Simulation summary

In the lab, CaMn2Ge2 (I4/mmm) shows an ordered moment of 2.67 μB (for Mn, 2 K, neutron powder diffraction). With r2SCAN, we obtain for CaMn₂Ge₂ [I4/mmm, no. 139] a largest magnetic moment from the spin density integrated over an atomic sphere of 3.68 μ_B. Calculations on Cs₂Mn₃Te₄ [Ibam, no. 72] with r²SCAN+rVV10 yield a largest magnetic moment from the spin density integrated over an atomic sphere of 4.32 μ_B and an altermagnetic stabilisation energy, min E_other − min EAM of -108 meV per magnetic atom.